Simulation summary

Compound, Symmetry, System, experimental value, Theory, Result
GeSSe, P3m1, -, -, PET-OMat-S+D3(BJ) (machine-learned potential), elastic constant C44 7.19 GPa; Hill-averaged Poisson ratio 0.297
YCu, Pm-3m, -, "C44 = 31.9 GPa, Poisson's ratio = 0.3 (from measured elastic constants)", DFT-r2SCAN, "elastic constant C44 37.20 GPa; free-carrier plasma energy averaged over all directions 5.361 eV; direction-averaged resistivity scaling figure of merit (ρ_0λ) 11.27 10⁻¹⁶ Ω m²; Hill-averaged Poisson ratio 0.290; longitudinal wave speed c_L in a polycrystal 4.514 km s⁻¹; speed of sound (shear waves, polycrystal) 2.456 km s⁻¹"
Ag, Fm-3m, -, "C44 = 46.1 GPa (single crystal), Poisson's ratio = 0.37 (fcc, 298 K), longitudinal speed of sound = 3.65 km/s (polycrystal, 295 K), transverse speed of sound = 1690 m/s (fcc), Debye temperature = 220 K (approximate value)", DFT (LDA), "elastic constant C44 59.06 GPa; Hill-averaged Poisson ratio 0.372; longitudinal wave speed c_L in a polycrystal 4.130 km s⁻¹; speed of sound (shear waves, polycrystal) 1.862 km s⁻¹; Debye temperature derived from elastic moduli 247.9 K"
Ag3 Cu3 Sn2, P-6m2, -, -, MACE-MPA-0 (machine-learned potential), "elastic constant C44 27.02 GPa; Hill-averaged Poisson ratio 0.368; longitudinal wave speed c_L in a polycrystal 3.430 km s⁻¹; speed of sound (shear waves, polycrystal) 1.565 km s⁻¹; Debye temperature derived from elastic moduli 204.0 K"
B2 N1 P1, P3m1, -, -, PET-OMAD-S (machine-learned potential), "elastic constant C44 161.0 GPa; Hill-averaged Poisson ratio 0.197; empirically predicted hardness H_V 24.76 GPa; longitudinal wave speed c_L in a polycrystal 11.67 km s⁻¹; speed of sound (shear waves, polycrystal) 7.172 km s⁻¹; Debye temperature derived from elastic moduli 1147 K"
ordered Ga0.5Al0.5P, P-4m2, -, -, PET-OMAD-S (machine-learned potential), "elastic constant C44 56.55 GPa; Hill-averaged Poisson ratio 0.271; empirically predicted hardness H_V 6.574 GPa; longitudinal wave speed c_L in a polycrystal 6.533 km s⁻¹; speed of sound (shear waves, polycrystal) 3.662 km s⁻¹; Debye temperature derived from elastic moduli 444.9 K"
B2 CoAl, Pm-3m, -, "Debye temperature = 630 K (calorimetric, adiabatic low-temperature calorimetry)", DFT-PBE, "elastic constant C44 140.9 GPa; Hill-averaged Poisson ratio 0.247; longitudinal wave speed c_L in a polycrystal 7.274 km s⁻¹; speed of sound (shear waves, polycrystal) 4.216 km s⁻¹; Debye temperature derived from elastic moduli 615.5 K"
Ir1 Sc1 Si3, I4mm, -, -, PET-MAD-S 1.6 (machine-learned potential), "elastic constant C44 41.67 GPa; Hill-averaged Poisson ratio 0.376; longitudinal wave speed c_L in a polycrystal 5.234 km s⁻¹; speed of sound (shear waves, polycrystal) 2.334 km s⁻¹; Debye temperature derived from elastic moduli 310.7 K"
ordered MoAs0.5Sb0.5, P-6m2, -, -, PET-OMAD-S (machine-learned potential), "elastic constant C44 138.7 GPa; Hill-averaged Poisson ratio 0.281; longitudinal wave speed c_L in a polycrystal 5.489 km s⁻¹; speed of sound (shear waves, polycrystal) 3.031 km s⁻¹; Debye temperature derived from elastic moduli 388.7 K"
Al1 Ca1 H1 Si1, P3m1, -, -, PET-OMAD-S (machine-learned potential), "elastic constant C44 40.67 GPa; Hill-averaged Poisson ratio 0.218; longitudinal wave speed c_L in a polycrystal 6.674 km s⁻¹; speed of sound (shear waves, polycrystal) 4.008 km s⁻¹; Debye temperature derived from elastic moduli 516.2 K"
ordered Cd0.5Hg0.5S, R3m, -, -, DFT-PBEsol, "elastic constant C44 14.11 GPa; Hill-averaged Poisson ratio 0.377; longitudinal wave speed c_L in a polycrystal 3.642 km s⁻¹; speed of sound (shear waves, polycrystal) 1.621 km s⁻¹; Debye temperature derived from elastic moduli 185.9 K"
Mo2 Pt1 W1, P4/mmm, -, -, PET-OMat-S (machine-learned potential), "elastic constant C44 157.1 GPa; Hill-averaged Poisson ratio 0.336; longitudinal wave speed c_L in a polycrystal 5.038 km s⁻¹; speed of sound (shear waves, polycrystal) 2.504 km s⁻¹; Debye temperature derived from elastic moduli 334.3 K"
Pd5 Sr1, P6/mmm, -, -, PET-OMAD-S (machine-learned potential), "elastic constant C44 58.87 GPa; Hill-averaged Poisson ratio 0.311; longitudinal wave speed c_L in a polycrystal 4.571 km s⁻¹; speed of sound (shear waves, polycrystal) 2.393 km s⁻¹; Debye temperature derived from elastic moduli 303.7 K"
Ti3Al, P63/mmc, at 4.5 GPa, "Ti3Al (P63/mmc) at ambient pressure: C44 = 64.1 GPa (single crystal, rectangular parallelepiped resonance), Poisson's ratio = 0.31 (polycrystal, 298 K), Debye temperature = 495 K (polycrystal, calorimetric, specific heat)", PET-OMAD-S (machine-learned potential), "elastic constant C44 87.04 GPa; Hill-averaged Poisson ratio 0.260; longitudinal wave speed c_L in a polycrystal 7.391 km s⁻¹; speed of sound (shear waves, polycrystal) 4.211 km s⁻¹; Debye temperature derived from elastic moduli 558.7 K"
CsCl-type ruthenium aluminide, -, at a pressure of 6 GPa, "RuAl (Pm-3m) at ambient pressure: Poisson's ratio = 0.28 (polycrystal, experimental column of Table 8)", DFT-PBEsol, "elastic constant C44 150.0 GPa; Hill-averaged Poisson ratio 0.281; longitudinal wave speed c_L in a polycrystal 7.080 km s⁻¹; speed of sound (shear waves, polycrystal) 3.909 km s⁻¹; Debye temperature derived from elastic moduli 553.9 K"
yttrium monosulfide, Fm-3m, at the lattice parameters of YSe, "YS (Fm-3m): transverse speed of sound = 3.18 km/s (from the elastic constants, on a single crystal); unstrained YS (Fm-3m): C44 = 30 GPa, Poisson's ratio = 0.284 (single crystal, isotropic average of ultrasonic single-crystal elastic constants), longitudinal speed of sound = 5.794 km/s (single crystal, isotropic average of ultrasonic single-crystal elastic constants)", DFT-PBEsol, "elastic constant C44 20.60 GPa; free-carrier plasma energy averaged over all directions 6.246 eV; direction-averaged resistivity scaling figure of merit (ρ_0λ) 10.79 10⁻¹⁶ Ω m²; Hill-averaged Poisson ratio 0.264; longitudinal wave speed c_L in a polycrystal 4.806 km s⁻¹; speed of sound (shear waves, polycrystal) 2.724 km s⁻¹"